Calculated properties

We ran GFN1-xTB (tight binding) on wurtzite boron phosphide ((0001) in-plane biaxial strain of -1%) (remark: without LO-TO splitting) and found that its highest phonon wavenumber at q = 0 (without LO–TO splitting) is 807 cm^-1. When unstrained BP (zinc blende, F-43m) is measured, the highest zone-centre phonon is 794 cm⁻¹ (300 K, Raman scattering). When D022 niobium trialuminide (space group I4/mmm, #139) is calculated with DFT-PBEsol (remark: without LO-TO splitting), the highest phonon wavenumber at q = 0 (without LO–TO splitting) is 359 cm^-1. We ran DFT-PBE on rhombohedral potassium niobium oxide (space group R3m, #160) (under uniaxial strain of +2% in the [0001] direction, other dimensions fixed) (remark: without LO-TO splitting) and found that its highest phonon wavenumber at q = 0 (without LO–TO splitting) is 607 cm^-1. As measured, unstrained KNbO3 (R3m) has a highest zone-centre phonon of 600 cm⁻¹ (A1(TO) frequency). We ran PET-OMat-S (machine-learned potential) on fluorite-type PtGa2 (space group Fm-3m) (+1.12% shear strain between [110] and [001]) (remark: without LO-TO splitting) and found that its highest phonon wavenumber at q = 0 (without LO–TO splitting) is 151 cm^-1. When LiRbSe (space group P4/nmm, #129) is calculated with PET-OMAD-S (machine-learned potential) (remark: without LO-TO splitting), the highest phonon wavenumber at q = 0 (without LO–TO splitting) is 347 cm^-1. When MoRu2Al (space group P4/mmm) is calculated with SevenNet-0 (machine-learned potential) (remark: without LO-TO splitting), the highest phonon wavenumber at q = 0 (without LO–TO splitting) is 283 cm^-1. We ran DFT-PBEsol on CuRh3 (space group P-6m2, #187) (remark: without LO-TO splitting) and found that its highest phonon wavenumber at q = 0 (without LO–TO splitting) is 258 cm^-1. We ran DFT-PBEsol on cubic Laves phase lanthanum dialuminide (remark: without LO-TO splitting) and found that its highest phonon wavenumber at q = 0 (without LO–TO splitting) is 330 cm^-1. When CrB-type NbB (space group Cmcm) is calculated with DFT-PBEsol (remark: without LO-TO splitting), the highest phonon wavenumber at q = 0 (without LO–TO splitting) is 622 cm^-1. When CuMgO2 (space group P-4m2, #115) is calculated with DFT-PBEsol (remark: without LO-TO splitting), the highest phonon wavenumber at q = 0 (without LO–TO splitting) is 548 cm^-1. When KLi5Sb2 (space group R-3m) is calculated with DFT-r2SCAN (remark: without LO-TO splitting), the highest phonon wavenumber at q = 0 (without LO–TO splitting) is 425 cm^-1. When Ca2ZnAs2 (space group I4/mmm) is calculated with PBEsol+D3(BJ) (remark: without LO-TO splitting), the highest phonon wavenumber at q = 0 (without LO–TO splitting) is 345 cm^-1. When AlB2-type tantalum diboride is calculated with PET-OMAD-S (machine-learned potential) (remark: without LO-TO splitting), the highest phonon wavenumber at q = 0 (without LO–TO splitting) is 777 cm^-1. We ran DFT-r2SCAN on NbSiZr (space group P3m1, #156) (remark: without LO-TO splitting) and found that its highest phonon wavenumber at q = 0 (without LO–TO splitting) is 402 cm^-1. When cadmium selenocyanate (space group P2_1/c, #14) is calculated with DFT-r2SCAN (remark: without LO-TO splitting), the highest phonon wavenumber at q = 0 (without LO–TO splitting) is 2182 cm^-1. When antifluorite lithium sulphide (shear strain of +4.5% between the [110] and [001] directions) is calculated with DFT-PBEsol (remark: without LO-TO splitting), the highest phonon wavenumber at q = 0 (without LO–TO splitting) is 393 cm^-1. Experiment gives unstrained Li2S (Fm-3m) a highest zone-centre phonon of 373 cm⁻¹ (powder, Raman spectroscopy).